Calculated properties

crystal  space group  system  method  remark  result  experiment
MgGa2  Fd-3m  -  PBEsol+SOC  -  calculated VBM–CBM gap 0.0 eV  -
Ca2IrZnC  P4/mmm  -  HSE06  -  density of states within about 0.2 eV of the Fermi energy 0.311 states/eV per atom; isotropic shear modulus μ (Hill approximation) 46.32 GPa; polycrystalline Young's modulus (Hill) 116.2 GPa; c11 136.0 GPa; c12 10.13 GPa; c13 24.64 GPa  -
CrSnAsO6  P4_2nm  -  r2SCAN+U  -  net magnetic moment μ 0.0 μB per atom  -
C6H8ClCuN2  C2/c  (1 0 0)-oriented surface, H2Cl-terminated, with 2 C beneath  r2SCAN+rVV10  -  shift of the outer Cl atoms toward the vacuum, relative to the slab midplane -0.05 Å  -
stannite Cu2HgGeS4  I-42m  +3.38% shear strain between [001] and [110]  HSE06  -  calculated VBM–CBM gap 1.1 eV  unstrained Cu2HgGeS4 (high-temperature orthorhombic, Pmn21): band gap 1.6 eV
ZrNb3C2N2  P3m1  on the lattice of TaNb3C2N2  WC  -  density of states within about 0.2 eV of the Fermi energy 0.598 states/eV per atom  -
Ba3Hf2ZrO9  P-3m1  Ta substituting for Hf, 1 in 6  PET-OMat-S (machine-learned potential)  -  substitutional energy 1.7 eV  -
Zr2IrCu  P2_1/m  -  r2SCAN  -  volume 18 Å3/atom  -
Th2IrBr2  R-3m  -  r2SCAN+rVV10  -  ρλ product along the least favorable axis 796 ×10⁻¹⁶ Ω m²  -
Ti2NbBi  P4_2/mmc  (1 1 0)-oriented surface  LDA  -  specific surface energy 1.7 J m⁻²  -
ZrP2S6  P4_2/m  -  r2SCAN  -  dE_g/dT due to thermal expansion at room temperature -0.01 meV/K; thermal-expansion term of the zero-point band-gap renormalisation -2 meV; lattice-expansion term of the band-gap renormalisation at room temperature -3 meV  -
RbTl2CdF5  Immm  -  r2SCAN  -  energy offset between the first and second valence bands 0.35 eV  -
orthorhombic SiP2  Pbam  -  r2SCAN+rVV10  -  bulk modulus under hydrostatic loading 18.4 GPa  SiP2 (phase not stated): bulk modulus 128.4 GPa (298 K)
GdTbO2Se  P3m1  -  r2SCAN shifted to the HSE06 gap  -  real part of the refractive index at 589 nm with the electric field perpendicular to c 2.31; refractive index along the c axis at 589 nm 2.35  -
CuAlTe2  I-42d  -  r2SCAN, at 300 K with vibrations  -  vibrationally corrected r²SCAN volume at room temperature 27.68 Å3/atom  -
K2ZnGeF6  R-3  -  r2SCAN  -  m_h* (ab plane) 1.1 m₀; hole effective mass along the c axis 1.2 m₀  -
CaLaPtZn  Amm2  -  r2SCAN  -  lightness in the CIE L*a*b* color space 77; redness (a*) 10; yellowness (b*) 8; C* 13  -
GaAlP2  I-42d  antisite phosphorus on the gallium sublattice, in the growth that favours it most  r2SCAN with HSE06 band edges  -  ΔH_f (E_F = E_VBM + E_g/2) 1.66 eV  -
Zr6RhAs2  P-62m  -  r2SCAN  -  shortest Zr–Rh distance 2.65 Å; shortest Zr–As distance 2.87 Å  -
cubic TiS2  Fd-3m  +2% biaxial strain in the (110) plane  GFN1-xTB (tight binding)  -  volume 19 Å3/atom  unstrained TiS2 (C2/m): volume 39.12 Å³/atom (diffraction)
lanarkite (Pb2O(SO4))  -  -  r2SCAN  -  number of electrons in occupied 2p states per O atom 4.9; oxygen 2p band centre (filled states only, valence band top at zero) -3.03 eV  -
NbWB3  Cmcm  -  r2SCAN  -  real part of the dielectric constant at a wavelength of 633 nm -15; dielectric loss factor ε″ at 633 nm wavelength 25  -
Li3Ce3US8  R-3m  -  r2SCAN  -  shortest U–S distance 2.71 Å; shortest Li–S distance 2.80 Å; shortest Ce–S distance 2.84 Å  -
La3Cu2Zn9  Immm  -  r2SCAN  -  ρλ product along the least favorable axis 26.7 ×10⁻¹⁶ Ω m²  -
Li2YScTe4  P2/m  -  r2SCAN+rVV10  -  mean Li Bader volume 4.2 Å^3; mean Y Bader volume 16.0 Å^3; mean Sc Bader volume 12.0 Å^3; mean Te Bader volume 45.1 Å^3  -
NaTl2PuF6  C2/m  -  r2SCAN shifted to the HSE06 gap  -  refractive index extrapolated to infinite wavelength 1.70; electronic contribution to the dielectric constant 2.89; index of refraction n for 589 nm light 1.73; zero-frequency electronic birefringence Δn(0) 0.019; birefringence (λ = 589 nm) 0.022; direct absorption onset at α = 1 μm⁻¹ 3.52 eV  -
CaCu3Ga2  Cmmm  -  r2SCAN  -  bulk modulus B_0 95 GPa  -
BaV2F12  C2  -  r2SCAN  signs depend on the cell's orientation  SHG coefficient d22 0.75 pm/V; SHG coefficient d14 -0.48 pm/V; SHG coefficient d16 -0.35 pm/V; SHG coefficient d23 -0.02 pm/V  -
amorphous Ge0.22Se0.78  -  -  r2SCAN+rVV10  a learned potential made the glass  ⟨Z*⟩ of Ge 2.33 e; ⟨Z*⟩ of Se -0.66 e  -
Be2Si2SbAs3  P1  hydrogen at an interstitial site  the study of a defect (r2SCAN, against HSE06's band edges)  -  defect formation energy at mid-gap under the most favorable growth conditions 1.87 eV  -
CuAuAl  I4mm  -  r2SCAN  -  absorptive part of the interband relative permittivity at 0.5 eV 10; absorptive part of the interband relative permittivity at 0.75 eV 16; absorptive part of the interband relative permittivity at 1 eV 15; absorptive part of the interband relative permittivity at 1.25 eV 19; absorptive part of the interband relative permittivity at 1.5 eV 18; absorptive part of the interband relative permittivity at 2 eV 16  -
Ba3Lu2O6  I4/mmm  (1 0 3)-oriented surface, Ba-terminated, with 2 O beneath, from the bulk band edges  HSE06  -  valence band maximum below the vacuum level 4.0 eV  -